1. tetragonal ZnNiFeF6 (zinc nickel iron fluoride) [P42nm]: hybrid DFT (HSE06) calculated smallest direct gap 3.35 eV
2. RbNa2RhH6 [P-3m1]: hybrid DFT (HSE06) calculated smallest direct gap 3.46 eV, calculated Eg (with SOC) 3.36 eV
3. tetragonal NiCuTeO6 [P42nm]: hybrid DFT (HSE06) calculated smallest direct gap 1.50 eV, calculated Eg (with SOC) 1.48 eV
4. Bi4Ti3O12 [Cc]: DFT (r2SCAN) calculated smallest direct gap 2.86 eV, calculated Eg (with SOC) 2.56 eV [experimental value: Bi4Ti3O12 (phase not stated): band gap 3.1 eV]
5. orthorhombic MgV2S4 (magnesium vanadium sulfide) [Pnnm]: hybrid DFT (HSE06) calculated smallest direct gap 1.44 eV
6. HoMnO3 [P63cm]: hybrid DFT (HSE06) (remark: 4f levels left out) calculated smallest direct gap 2.62 eV [experimental value: optical gap 1.35 eV (powder, absorption edge)]
7. trigonal Sn2GeO6 [P321]: hybrid DFT (HSE06) calculated smallest direct gap 3.37 eV, calculated Eg (with SOC) 3.37 eV
8. rhombohedral UNpCl6 (uranium neptunium chloride) [R-3]: hybrid DFT (HSE06) calculated smallest direct gap 2.75 eV